First-principles data

La₃AlSn₂ (Pnma, No. 62) | r²SCAN | ΔE_hull: 58 meV atom⁻¹ | energy of cohesion: 4.42 eV per atom | density of states at the Fermi level: 0.53 per eV per atom | bare linear specific-heat coefficient γ_b: 7.50 mJ/(mol K²) | density ρ: 6.02 g/cm^3 | formation enthalpy with spin-orbit coupling: -0.777 eV per atom
ScCoRhGa (F4̄3m, No. 216) | r²SCAN | ΔE_hull: 47 meV atom⁻¹ | energy of cohesion: 4.93 eV per atom | density of states at the Fermi level: 0.25 per eV per atom | bare linear specific-heat coefficient γ_b: 2.32 mJ/(mol K²) | density ρ: 8.12 g/cm^3
Ti2NbC (R-3m) | r²SCAN | ΔE_hull: 99 meV atom⁻¹ | energy of cohesion: 6.32 eV per atom | density of states at the Fermi level: 1.02 per eV per atom | bare linear specific-heat coefficient γ_b: 9.60 mJ/(mol K²) | density ρ: 5.79 g/cm^3
TiCu₃Ag₅ (Imm2, No. 44) | PBEsol+DMFT | coefficient of the T-linear term in the electronic heat capacity: 28.908 mJ/(mol K²)
DyNi₉In₂ (P4/mbm, No. 127) | r²SCAN | ΔE_hull: 8 meV atom⁻¹ | density of states at the Fermi level: 0.77 per eV per atom | bare linear specific-heat coefficient γ_b: 21.7 mJ/(mol K²) | density ρ: 9.54 g/cm^3 | total mag. moment w/o 4f contribution: 0.00 μB per formula unit
VIr3 (Pm-3m) | GGA-PBEsol | directionally averaged linear coefficient of thermal expansion (CTE) at 300 K: 6.554 ppm/K | macroscopic Grüneisen parameter at 300 K: 2.409 | constant-pressure heat capacity (Cp) at 300 K: 97.36 J/(mol K) | 298.15 K entropy: 130.40 J/(mol K)
Na₃Ce₂CrS₆ (C2/m, No. 12) | r²SCAN | ΔE_hull: 73 meV atom⁻¹ | energy of cohesion: 4.44 eV per atom | density of states at the Fermi level: 0.35 per eV per atom | bare linear specific-heat coefficient γ_b: 10.0 mJ/(mol K²) | density ρ: 3.62 g/cm^3
MnFeAl₃ (Cmcm, No. 63) | PBEsol+DMFT | coefficient of the T-linear term in the electronic heat capacity: 43.355 mJ/(mol K²)
In₅Sn₂Bi (Pbam, No. 55) | r²SCAN | energy of cohesion: 2.55 eV per atom | density of states at the Fermi level: 0.41 per eV per atom | bare linear specific-heat coefficient γ_b: 7.76 mJ/(mol K²) | density ρ: 7.29 g/cm^3 | formation enthalpy with spin-orbit coupling: 0.055 eV per atom
BaDy₂MnO₅ (Pnma, No. 62) | r2SCAN+U | heat capacity C_v at 50 K: 41.4 J/(mol K) | heat capacity C_v at 100 K: 95.4 J/(mol K) | heat capacity C_v at 200 K: 161.1 J/(mol K) | heat capacity C_v at 298 K: 189.9 J/(mol K) | heat capacity C_v at 600 K: 214.2 J/(mol K) | heat capacity C_v at 1000 K: 220.5 J/(mol K)
BaBAsO5 (P3121) | r²SCAN | vibrational entropy at 50 K: 16.0 J/(mol K) | vibrational entropy at 100 K: 47.2 J/(mol K) | vibrational entropy at 200 K: 104.8 J/(mol K) | vibrational entropy at 298 K: 152.0 J/(mol K) | vibrational entropy at 600 K: 260.8 J/(mol K) | vibrational entropy at 1000 K: 354.4 J/(mol K)
CsCl-type NiAl | r²SCAN | directionally averaged linear coefficient of thermal expansion (CTE) at 300 K: 11.06 ppm/K | macroscopic Grüneisen parameter at 300 K: 1.860 | constant-pressure heat capacity (Cp) at 300 K: 45.56 J/(mol K) | 298.15 K entropy: 49.74 J/(mol K) [measured: linear thermal expansion coefficient 15.1 10⁻⁶/K (B2 (CsCl type)), heat capacity 45.9 J/(mol K) (300 K), standard entropy 54.1 J/(mol K) (cubic, 298 K)]
Sr₃Ir₇Ga₂ (R3̄m, No. 166) | r²SCAN | ΔE_hull: 0.0 meV atom⁻¹ | energy of cohesion: 5.55 eV per atom | density of states at the Fermi level: 0.40 per eV per atom | bare linear specific-heat coefficient γ_b: 11.4 mJ/(mol K²) | density ρ: 13.24 g/cm^3 | formation enthalpy with spin-orbit coupling: -0.463 eV per atom
alpha-ZrSi (Pnma, No. 62) | GGA-PBEsol | minimum optical phonon frequency ω_min at the Γ point (imaginary modes negative): 150.3 cm⁻¹ | directionally averaged linear coefficient of thermal expansion (CTE) at 300 K: 7.075 ppm/K | macroscopic Grüneisen parameter at 300 K: 1.527 | constant-pressure heat capacity (Cp) at 300 K: 44.42 J/(mol K) | 298.15 K entropy: 47.08 J/(mol K) [measured: ZrSi (phase not stated): linear thermal expansion coefficient 8.3 10⁻⁶/K]
Pb₃(PO₄)₂ (C2/c, No. 15) | r²SCAN | vibrational entropy at 50 K: 57 J/(mol K) | vibrational entropy at 100 K: 133 J/(mol K) | vibrational entropy at 200 K: 247 J/(mol K) | vibrational entropy at 298 K: 334 J/(mol K) | vibrational entropy at 600 K: 519 J/(mol K) | vibrational entropy at 1000 K: 672 J/(mol K) [measured: standard entropy 353.2 J/(mol K) (298.15 K)]
NbZn₁₃ (C2/m, No. 12) | r²SCAN | ΔE_hull: 69 meV atom⁻¹ | energy of cohesion: 1.82 eV per atom | density of states at the Fermi level: 0.16 per eV per atom | bare linear specific-heat coefficient γ_b: 5.2 mJ/(mol K²) | density ρ: 7.23 g/cm^3
InSiS₃ (C2/m, No. 12) | r2SCAN+rVV10 | heat capacity C_v at 50 K: 27.5 J/(mol K) | heat capacity C_v at 100 K: 59.0 J/(mol K) | heat capacity C_v at 200 K: 93.5 J/(mol K) | heat capacity C_v at 298 K: 108.0 J/(mol K) | heat capacity C_v at 600 K: 120.0 J/(mol K) | heat capacity C_v at 1000 K: 123.0 J/(mol K)
Ni₂V₈O₁₅ (C2/c, No. 15) | r2SCAN+U | ΔE_hull: 19 meV atom⁻¹ | density of states at the Fermi level: 0.14 per eV per atom | bare linear specific-heat coefficient γ_b: 8.0 mJ/(mol K²) | density ρ: 5.10 g/cm^3
Cu₄TiS₄ (I4̄2m, No. 121) | r²SCAN | heat capacity C_v at 50 K: 55.8 J/(mol K) | heat capacity C_v at 100 K: 121.5 J/(mol K) | heat capacity C_v at 200 K: 181.8 J/(mol K) | heat capacity C_v at 298 K: 202.5 J/(mol K) | heat capacity C_v at 600 K: 218.7 J/(mol K) | heat capacity C_v at 1000 K: 222.3 J/(mol K)
RuIrCo₆ (Pmm2, No. 25) | PBEsol+DMFT | coefficient of the T-linear term in the electronic heat capacity: 99.28 mJ/(mol K²)
amorphous Sb20Te43Se37 | r2SCAN+rVV10 (remark: a learned potential made the glass) | S_vib(300 K): 5.82 k_B per atom | ZPVE: 19.0 meV atom⁻¹
PdPt2Ge4 (C2/m) | r²SCAN | ΔE_hull: 43 meV atom⁻¹ | energy of cohesion: 4.79 eV per atom | density of states at the Fermi level: 0.30 per eV per atom | bare linear specific-heat coefficient γ_b: 5.04 mJ/(mol K²) | density ρ: 10.79 g/cm^3 | formation enthalpy with spin-orbit coupling: -0.352 eV per atom
Ba₂GaSbN (P2₁/m, No. 11) | r2SCAN+rVV10 | ΔE_hull: 127 meV atom⁻¹ | energy of cohesion: 3.92 eV per atom | density of states at the Fermi level: 0.39 per eV per atom | bare linear specific-heat coefficient γ_b: 4.55 mJ/(mol K²) | density ρ: 5.60 g/cm^3 | formation enthalpy with spin-orbit coupling: -0.902 eV per atom
Mg2FePt5 (Pbam) | r²SCAN | ΔE_hull: 2 meV atom⁻¹ | energy of cohesion: 5.19 eV per atom | density of states at the Fermi level: 0.50 per eV per atom | bare linear specific-heat coefficient γ_b: 9.36 mJ/(mol K²) | density ρ: 14.99 g/cm^3 | formation enthalpy with spin-orbit coupling: -0.593 eV per atom
VPd (P4/nmm, No. 129) | PBEsol+DMFT | coefficient of the T-linear term in the electronic heat capacity: 7.906 mJ/(mol K²)
TaRh₂Al(100) surface (I4/mmm, No. 139), 4.0 Å slab | PBEsol+DMFT | coefficient of the T-linear term in the electronic heat capacity: 11.632 mJ/(mol K²)
SrPdAl2 (Cmcm) | r²SCAN | ΔE_hull: 0.0 meV atom⁻¹ | energy of cohesion: 3.93 eV per atom | density of states at the Fermi level: 0.42 per eV per atom | bare linear specific-heat coefficient γ_b: 3.92 mJ/(mol K²) | density ρ: 4.57 g/cm^3
CaLa₂Sc₂In₅ (P4/mbm, No. 127) | r²SCAN | ΔE_hull: 102 meV atom⁻¹ | energy of cohesion: 3.50 eV per atom | density of states at the Fermi level: 0.68 per eV per atom | bare linear specific-heat coefficient γ_b: 16.1 mJ/(mol K²) | density ρ: 6.02 g/cm^3
La₂Pd₄GaSn₃ (P4̄m2, No. 115) | r²SCAN | ΔE_hull: 3 meV atom⁻¹ | energy of cohesion: 4.55 eV per atom | density of states at the Fermi level: 0.57 per eV per atom | bare linear specific-heat coefficient γ_b: 13.4 mJ/(mol K²) | density ρ: 8.52 g/cm^3 | formation enthalpy with spin-orbit coupling: -0.860 eV per atom
amorphous Zr51Si49 oxynitride with 33% N | r2SCAN+rVV10 (remark: a learned potential made the glass) | S_vib(300 K): 1.88 k_B per atom | ZPVE: 87.5 meV atom⁻¹
Y₃Ru₂Au (P4/mmm, No. 123), uniaxial strain ε = +1.5% along [100] | PBEsol+DMFT | coefficient of the T-linear term in the electronic heat capacity: 9.666 mJ/(mol K²)
Tc₂As₃ (P1̄, No. 2) | r²SCAN | ΔE_hull: 0.0 meV atom⁻¹ | energy of cohesion: 4.55 eV per atom | density of states at the Fermi level: 0.31 per eV per atom | bare linear specific-heat coefficient γ_b: 3.65 mJ/(mol K²) | density ρ: 8.44 g/cm^3